{"compound": "MnSO4 (manganese(II) sulfate)", "space_group": "Cmcm", "method": "r2SCAN+U", "remark": "without LO-TO splitting", "maximum zone-center phonon frequency (no LO-TO splitting) [cm-1]": 1239}
{"compound": "YbGa4", "space_group": "C2/m", "method": "r2SCAN", "remark": "without LO-TO splitting", "maximum zone-center phonon frequency (no LO-TO splitting) [cm-1]": 260}
{"compound": "Cu(NH3)2Br", "space_group": "C2/c", "method": "r2SCAN+rVV10", "remark": "without LO-TO splitting", "maximum zone-center phonon frequency (no LO-TO splitting) [cm-1]": 3424}
{"compound": "β1-Cu3Al", "space_group": "Fm-3m", "system": "+2% uniaxial strain along [001]", "method": "EAM (force field)", "remark": "without LO-TO splitting", "maximum zone-center phonon frequency (no LO-TO splitting) [cm-1]": 268}
{"compound": "Mg2Al2Te4Se", "space_group": "P-3m1", "system": "+1% uniaxial strain along [1-100]", "method": "PET-OMAD-S+D3(BJ) (machine-learned potential)", "remark": "without LO-TO splitting", "maximum zone-center phonon frequency (no LO-TO splitting) [cm-1]": 416}
{"compound": "Sn2Ge3S2Te3", "space_group": "Cm", "system": "+1% axial strain along [100] at fixed cross-section", "method": "HSE06", "remark": "without LO-TO splitting", "maximum zone-center phonon frequency (no LO-TO splitting) [cm-1]": 255}
{"compound": "Ta4ZnAlN2", "space_group": "P-6m2", "method": "PET-OMat-S (machine-learned potential)", "remark": "without LO-TO splitting", "maximum zone-center phonon frequency (no LO-TO splitting) [cm-1]": 593}
{"compound": "UReB3", "space_group": "P63/mmc", "method": "SevenNet-l3i5 (machine-learned potential)", "remark": "without LO-TO splitting", "maximum zone-center phonon frequency (no LO-TO splitting) [cm-1]": 892}
{"compound": "Na3LiS4", "space_group": "Amm2", "method": "SevenNet-0 (machine-learned potential)", "remark": "doubtful: it relaxed to a cell whose proportions differ from the given one's by over 8%; without LO-TO splitting", "maximum zone-center phonon frequency (no LO-TO splitting) [cm-1]": 436}
{"compound": "Hf2Ir2Co2InGa", "space_group": "P-4m2", "method": "PET-OMat-S (machine-learned potential)", "remark": "without LO-TO splitting", "maximum zone-center phonon frequency (no LO-TO splitting) [cm-1]": 207}
{"compound": "Au2AgIn", "space_group": "I4/mmm", "method": "PBEsol", "remark": "without LO-TO splitting", "maximum zone-center phonon frequency (no LO-TO splitting) [cm-1]": 146}
{"compound": "LaInF6", "space_group": "Fm-3m", "method": "PET-MAD-S 1.6 (machine-learned potential)", "remark": "without LO-TO splitting", "maximum zone-center phonon frequency (no LO-TO splitting) [cm-1]": 601}
{"compound": "MgCd3S4", "space_group": "P-43m", "system": "biaxially strained by -1.6% in the (001) plane", "method": "PET-OMat-S (machine-learned potential)", "remark": "without LO-TO splitting", "maximum zone-center phonon frequency (no LO-TO splitting) [cm-1]": 325}
{"compound": "Ta4Mo", "space_group": "R-3m", "method": "PBEsol", "remark": "without LO-TO splitting", "maximum zone-center phonon frequency (no LO-TO splitting) [cm-1]": 207}
{"compound": "BaZrO3", "space_group": "R-3c", "method": "PET-OMAD-S (machine-learned potential)", "remark": "without LO-TO splitting", "maximum zone-center phonon frequency (no LO-TO splitting) [cm-1]": 774, "measured": "BaZrO3 (cubic perovskite, Pm-3m): highest zone-centre phonon = 516 cm⁻¹ (single crystal, infrared reflectivity with Kramers-Kronig analysis)"}
{"compound": "NiAs-type aluminum arsenide", "space_group": "P63/mmc", "system": "biaxially strained by -2.4% in the (0001) plane", "method": "optB88-vdW", "remark": "without LO-TO splitting", "maximum zone-center phonon frequency (no LO-TO splitting) [cm-1]": 309, "measured": "unstrained AlAs (zinc blende, F-43m): highest zone-centre phonon = 363 cm⁻¹ (Raman)"}
{"compound": "ScInSe3", "space_group": "P21/m", "method": "PET-OMAD-S (machine-learned potential)", "remark": "without LO-TO splitting", "maximum zone-center phonon frequency (no LO-TO splitting) [cm-1]": 280}
{"compound": "Ti3Cu2", "space_group": "I4/mmm", "system": "at p = 4 GPa", "method": "PET-OMAD-S (machine-learned potential)", "remark": "without LO-TO splitting", "maximum zone-center phonon frequency (no LO-TO splitting) [cm-1]": 297}
{"compound": "HfZrCN", "space_group": "P4/mmm", "method": "r2SCAN", "remark": "without LO-TO splitting", "maximum zone-center phonon frequency (no LO-TO splitting) [cm-1]": 547}
{"compound": "Na3TeF", "space_group": "Pm-3m", "system": "biaxially strained by -1.6% in the (001) plane", "method": "LDA", "remark": "without LO-TO splitting", "maximum zone-center phonon frequency (no LO-TO splitting) [cm-1]": 294}
{"compound": "RbMgSb", "space_group": "P4/nmm", "method": "PBEsol", "remark": "without LO-TO splitting", "maximum zone-center phonon frequency (no LO-TO splitting) [cm-1]": 259}
{"compound": "Fe4HfSi3", "space_group": "P4/mmm", "system": "-3% biaxial strain in (001), no Poisson relaxation", "method": "PBEsol", "remark": "without LO-TO splitting", "maximum zone-center phonon frequency (no LO-TO splitting) [cm-1]": 468}
{"compound": "MgAg2Cu", "space_group": "I4/mmm", "system": "+2.4% biaxial strain in the (110) plane", "method": "PBEsol", "remark": "without LO-TO splitting", "maximum zone-center phonon frequency (no LO-TO splitting) [cm-1]": 255}
{"compound": "Hf2PdAl3", "space_group": "R-3m", "method": "PBEsol", "remark": "without LO-TO splitting", "maximum zone-center phonon frequency (no LO-TO splitting) [cm-1]": 475}